Within r2SCAN+rVV10, Ba5As3 (P63/mcm) is found to have a density of 5.13 g/cm³. Within r2SCAN, the strontium dysprosium rhodium oxide Sr3DyRhO6 (R-3c) (absolute temperature 600 K) is found to have a median free path (heat carriers) of 13 nm, a median speed (heat carriers) of 2.9 km/s and a median lifetime (heat carriers) of 3.7 ps. intermetallic LaPt4Au (F-43m) was studied in r2SCAN (remark: metallic, and in good metals electrons carry most of the heat), where its bulk over shear modulus equals 2.68, its longitudinal sound speed equals 3.98 km/s, its transverse sound speed equals 1.99 km/s, its mean sound speed equals 2.23 km/s, its Debye temperature equals 251 K and its minimum lattice thermal conductivity equals 0.63 W/(m K). Within r2SCAN, HoNiAl4 (Cmcm) is found to have a plasma frequency of 4.44 eV, a rms Fermi velocity of 6.17 ×10⁵ m/s, a resistivity times mean free path of 16.6 ×10⁻¹⁶ Ω m², a lowest plasma frequency of 2.91 eV, a highest plasma frequency of 5.22 eV and a resistivity times mean free path along best axis of 12.2 ×10⁻¹⁶ Ω m². Within r2SCAN, intermetallic VRh (Pmma) (at the lattice parameters of NbRh) is found to have a mean distance to the nearest neighbour of 2.765 Å and a mean distance from the V site to its 12 nearest neighbours of 2.816 Å. the nickel gallium germanide Ni4GaGe3 (Im-3m) was studied in r2SCAN, where its volume equals 12 Å³ per atom. Within r2SCAN, intermetallic SrMgCu4 (F-43m) is found to have an elastic constant (C11) of 102 GPa, an elastic constant (C12) of 59.9 GPa and an elastic constant (C44) of 21.2 GPa. Within r2SCAN, Sc4Ag3Au (P4/mmm) is found to have a shear modulus of 36.3 GPa, a Young's modulus of 96.6 GPa, a Poisson ratio of 0.33, a density of 7.35 g/cm³, a hydrostatic bulk modulus of 95.0 GPa and a universal anisotropy index of 0.77. the gadolinium silver oxide GdAgO (P4/nmm) was studied in PBEsol, where its lowest optical phonon at the zone centre (negative if imaginary) equals 44.32 cm⁻¹. Within r2SCAN, CaGd2S2F4 (I4/mmm) is found to have a field gradient Vzz (Ca) of -0.28 ×10²¹ V/m², a field gradient's asymmetry (Ca) of 0.00, a quadrupole coupling size (Ca) of 0.275 MHz, a highest NQR line (Ca) of 0.059 MHz, a field gradient Vzz (Gd) of 3.90 ×10²¹ V/m² and a field gradient's asymmetry (Gd) of 0.01. Within r2SCAN+rVV10, Rb2BaZn2S4 (C2/m) is found to have an electron mass (along b) of 0.29 m_e, an electron mass (at 20° from a) of 0.32 m_e and an electron mass (at 20° from the normal to the ab plane) of 0.41 m_e. Within LAK, ZrSiO4 (I41/amd) is found to have a formation energy of -3.4 eV per atom. As measured, it has a formation enthalpy of -2033.4 kJ/mol, or -3.5125 eV/atom (zircon, 298 K). A (101) slab of zinc beryllium telluride ZnBeTe2 (I-42d) (top layer a half-occupied layer of Te, then Zn, from the bulk band edges) was studied in r2SCAN+rVV10, where its surface ionization energy equals 5.9 eV. the yttrium telluride Y8Te3 (C2/m) ((100) biaxial strain, ε = +2%) was studied in PET-OMAD-S (machine-learned potential), where its volume equals 29 Å³ per atom. Within r2SCAN+rVV10, the copper niobium selenide CuNb2Se4 (P3m1) is found to have a permittivity at 633 nm (ε1) of 12 and a permittivity at 633 nm (ε2) of 7.6. Within r2SCAN, monoclinic perovskite BiScO3 is found to have an energy above hull of 25 meV/atom, a cohesive energy of 5.51 eV/atom, a density of 7.28 g/cm³ and a formation energy with spin-orbit coupling of -2.459 eV/atom. Rb2ZnNiF6 (Fm-3m) was studied in r2SCAN+U, where its electrons per atom (filled shells, Rb 4p) equals 6.0, its band centre from the valence band top (filled shells, Rb 4p) equals -7.71 eV, its electrons per atom (filled shells, Zn 3d) equals 10, its band centre from the valence band top (filled shells, Zn 3d) equals -3.56 eV, its electrons per atom (filled shells, Ni 3d) equals 8.1 and its band centre from the valence band top (filled shells, Ni 3d) equals -1.94 eV. ThV2Si2C (P4/mmm) was studied in r2SCAN, where its states at Fermi level with spin-orbit coupling equals 0.54 per eV per atom. Within r2SCAN+rVV10, amorphous Al56Si26Hf18 oxynitride with 50% N (remark: a learned potential made the glass) is found to have a density of 4.57 g/cm³. the cesium neodymium chloride Cs3NdCl6 (Pbcm) was studied in r2SCAN+rVV10 (remark: 4f levels left out), where its energy above hull equals 7 meV/atom and its density equals 3.54 g/cm³. The random-alloy phase of InGaN (50% In) (P63mc) was studied in HSE06, where its computed band gap with spin-orbit coupling equals 1.65 eV and its computed gap bowing equals 1.16 eV. As measured, In0.5Ga0.5N (alloy, wurtzite, P63mc) has a band gap of 1.75 eV (film, 295 K, optical absorption). Within TPSS, a (010) slab of osmium bismuth selenide OsBiSe (P21/c) (9.6 Å thin film) (remark: doubtful: it includes the strain energy of another functional's geometry) is found to have a surface energy of 0.9 J/m². intermetallic Ti3In (Pm-3m) was studied in r2SCAN, where its states at the Fermi level per eV per atom of its element (Ti 3d) equals 0.63, its states at the Fermi level per eV per atom of its element (In 5s) equals 0.018 and its states at the Fermi level per eV per atom of its element (In 5p) equals 0.23. Cu2SiSe2S (Cmc21) was studied in r2SCAN, where its formation energy equals -0.4 eV per atom.